Formula	Space group	Case	Method	Calculated band gap [eV]	experiment
orthorhombic PSi	-	geometry from r2SCAN plus rVV10 nonlocal correlation	DD-r2SCANH	2.01	band gap = 1.71 eV
BiGaSe3	Ama2	-	HSE	1.85	-
BLiSe2	I-42d	pressure: 1.5 GPa	r2SCAN0	3.63	-
CuMgRbTe2	Cmme	-	r2SCAN+rVV10	2.30	-
F8GdLi2Sc	I-4	-	HSE	8.83	-
B2 NiTi	Pm-3m	pressure: 8 GPa	LDA	0.00	NiTi (austenite, Pm-3m) at ambient pressure: band gap = 0 eV (metallic, no gap)
LiInPu2Cl8	P2/m	-	HSE	2.49	-
MgPb2SnTe4	P2/m	-	HISS	0.50	-